According to r2SCAN+rVV10, YbIn2Se4 (Cccm, No. 66) has a bulk modulus K of 40 GPa. According to r²SCAN, LuCoC2 (Amm2, No. 38) has a bulk modulus K of 189 GPa. According to r2SCAN+rVV10, Tl2Cu2SnSe4 (Ibam, No. 72) has a bulk modulus K of 35 GPa. At the PET-OMAD-S (machine-learned potential) level, 3R-CaSi2 (R-3m) shows a bulk modulus K of 62 GPa. According to r2SCAN+rVV10, Sn2IF3 (Cmcm) has a bulk modulus K of 25 GPa. At the PBEsol level, Zn3PbTe4 (P6_3mc, No. 186) shows a bulk modulus K of 40 GPa. According to r²SCAN, Cs2HfZrTe6 (Fm-3m, No. 225) has a bulk modulus K of 43 GPa. At the PBEsol level, rock-salt SrTe (+2.4% biaxial strain in the (110) plane) shows a bulk modulus K of 31 GPa. Experimentally, unstrained SrTe (Fm-3m) has a bulk modulus of 40 GPa. At the PBEsol level, TiRuIrAl (F-43m, No. 216) shows a bulk modulus K of 247 GPa. At the PBE level, CsCl-type RuSi (Pm-3m, No. 221) shows a bulk modulus K of 255 GPa. According to r²SCAN, Li4ScF7 (F-43m, No. 216) has a bulk modulus K of 59 GPa. According to PET-OMAD-S (machine-learned potential), Lu (P6_3/mmc, No. 194) (at 1 GPa) has a bulk modulus K of 51 GPa. In the lab, Lu (hcp, P63/mmc) at ambient pressure shows a bulk modulus of 47.6 GPa (300 K). According to PBEsol, antifluorite K2Te has a bulk modulus K of 14 GPa. At the SevenNet-l3i5 (machine-learned potential) level, NaN3 (R-3m, No. 166) shows a bulk modulus K of 26 GPa. When NaN3 (C2/m) is measured, the bulk modulus is 17.56 GPa (equation of state). According to r²SCAN, LaRuSi3 (I4mm, No. 107) has a bulk modulus K of 120 GPa. According to PET-OMAD-S (machine-learned potential), Cs4ClF3 (Pm-3m, No. 221) has a bulk modulus K of 22 GPa. At the PET-OMAD-S (machine-learned potential) level, rutile-type SiO2 shows a bulk modulus K of 281 GPa. Experimentally, it has a bulk modulus of 316 GPa (stishovite, adiabatic). At the optB88-vdW level, L12 NbCo3 (Pm-3m) (at 7.5 GPa) shows a bulk modulus K of 273 GPa. According to PBEsol, CuAu-I ordered InGaAs2 has a bulk modulus K of 61 GPa. According to GFN1-xTB (tight binding), Al4As3Sb (I-42m, No. 121) has a bulk modulus K of 69 GPa. At the PBEsol level, rock-salt KCl shows a bulk modulus K of 19 GPa. In experiments on KCl (Fm-3m), the bulk modulus is 17.4 GPa (NaCl structure, 298 K, adiabatic). According to r2SCAN+rVV10, Eu3PbO (Pm-3m) has a bulk modulus K of 57 GPa. According to r2SCAN+rVV10, Rb2CaSnPo4 (I-42m, No. 121) has a bulk modulus K of 17 GPa. At the r²SCAN level, Sc3In3TeO12 (R3) shows a bulk modulus K of 175 GPa. At the r2SCAN+rVV10 level, Cd2PI (P-4m2, No. 115) shows a bulk modulus K of 40 GPa. At the r²SCAN level, cubic antiperovskite Sr3SiO (Pm-3m) (no spin) shows a bulk modulus K of 53 GPa. At the r²SCAN level, Mn2CoZn2 (I4/mmm, No. 139) shows a bulk modulus K of 117 GPa. At the PBEsol level, Ti3AlGe (Pm-3m, No. 221) shows a bulk modulus K of 97 GPa. According to r2SCAN+rVV10, K2Te5 (Cmce, No. 64) has a bulk modulus K of 21 GPa. At the PET-OMAD-S (machine-learned potential) level, Ga2SbP (P-4m2) shows a bulk modulus K of 61 GPa. According to PET-OMAD-S (machine-learned potential), Li3Au (Fm-3m, No. 225) has a bulk modulus K of 37 GPa. At the PBE level, ZrGa4 (I4/mmm, No. 139) (no spin) shows a bulk modulus K of 85 GPa.